Simulation summary

We ran DFT-PBEsol on Al₂AuPt₃Y₂ (space group P3m1) and found that its elastic constant C33 is 187.9 GPa, its elastic constant C44 is 54.58 GPa, its Poisson's ratio (Hill average) is 0.341, its longitudinal speed of sound in a polycrystal is 4.199 km/s, its transverse speed of sound in a polycrystal is 2.061 km/s and its elastic Debye temperature is 260.2 K.

We ran BEEF-vdW on CdI2-type CoBr₂ and found that its elastic constant C33 is 16.1 GPa, its elastic constant C44 is 3.1 GPa and its elastic constant C66 is 15.9 GPa.

When NaKTeBr₆ (space group P312) is calculated with DFT-PBEsol, the elastic constant C33 is 9.31 GPa, the elastic constant C44 is 4.64 GPa, the Poisson's ratio (Hill average) is 0.346, the longitudinal speed of sound in a polycrystal is 2.001 km/s, the transverse speed of sound in a polycrystal is 0.972 km/s and the elastic Debye temperature is 98.40 K.

In the lab, LiI (Fm-3m) shows a C44 of 14.2 GPa (at room temperature). When rock salt LiI is calculated with r2SCAN0, the elastic constant C33 is 35.8 GPa, the elastic constant C44 is 15.8 GPa and the elastic constant C66 is 15.8 GPa.

Measurements on KF (Fm-3m) find a C44 of 12.5 GPa (single crystal, 300 K). We ran AM05 on KF (space group Fm-3m) and found that its elastic constant C33 is 58.3 GPa, its elastic constant C44 is 14.2 GPa and its elastic constant C66 is 14.2 GPa.

In the lab, AgI (P63mc) shows a C33 of 35.4 GPa (wurtzite, 298 K), a C44 of 3.73 GPa (β, single crystal, 298 K, constant electric field) and a C66 of 3.99 GPa (wurtzite, 298 K). We ran SCAN on iodargyrite (AgI) and found that its elastic constant C33 is 39.1 GPa, its elastic constant C44 is 3.9 GPa and its elastic constant C66 is 4.3 GPa.

In experiments on RbI (Fm-3m), the C44 is 2.79 GPa (NaCl type, single crystal, 298 K). We ran B3LYP on rock-salt RbI (space group Fm-3m) and found that its elastic constant C33 is 20.1 GPa, its elastic constant C44 is 3.3 GPa and its elastic constant C66 is 3.3 GPa.

We ran DFT-PBEsol on AlNiTi₂ (space group I4/mmm) and found that its elastic constant C33 is 165.0 GPa, its elastic constant C44 is 102.0 GPa, its Poisson's ratio (Hill average) is 0.298, its longitudinal speed of sound in a polycrystal is 6.481 km/s, its transverse speed of sound in a polycrystal is 3.476 km/s and its elastic Debye temperature is 477.1 K.

When dhcp La (space group P63/mmc) is calculated with revPBE, the elastic constant C33 is 48.3 GPa, the elastic constant C44 is 13.3 GPa and the elastic constant C66 is 14.4 GPa.

As measured, BAs (F-43m) has a C44 of 149 GPa (zinc blende, single crystal, 300 K, picosecond ultrasonics with literature bulk modulus). When cubic BAs (space group F-43m) is calculated with HSE06+D3, the elastic constant C33 is 308 GPa, the elastic constant C44 is 170 GPa and the elastic constant C66 is 170 GPa.

When CdLiCsTe₂ (space group I-4m2) is calculated with DFT-HSE06, the elastic constant C33 is 27.32 GPa, the elastic constant C44 is 8.73 GPa, the Poisson's ratio (Hill average) is 0.251, the longitudinal speed of sound in a polycrystal is 2.587 km/s, the transverse speed of sound in a polycrystal is 1.493 km/s and the elastic Debye temperature is 151.5 K.

When BeCd₃SeTe₃ (space group R3m) is calculated with DFT-PBEsol, the elastic constant C33 is 89.50 GPa, the elastic constant C44 is 13.93 GPa, the Poisson's ratio (Hill average) is 0.341, the longitudinal speed of sound in a polycrystal is 3.461 km/s, the transverse speed of sound in a polycrystal is 1.699 km/s and the elastic Debye temperature is 183.9 K.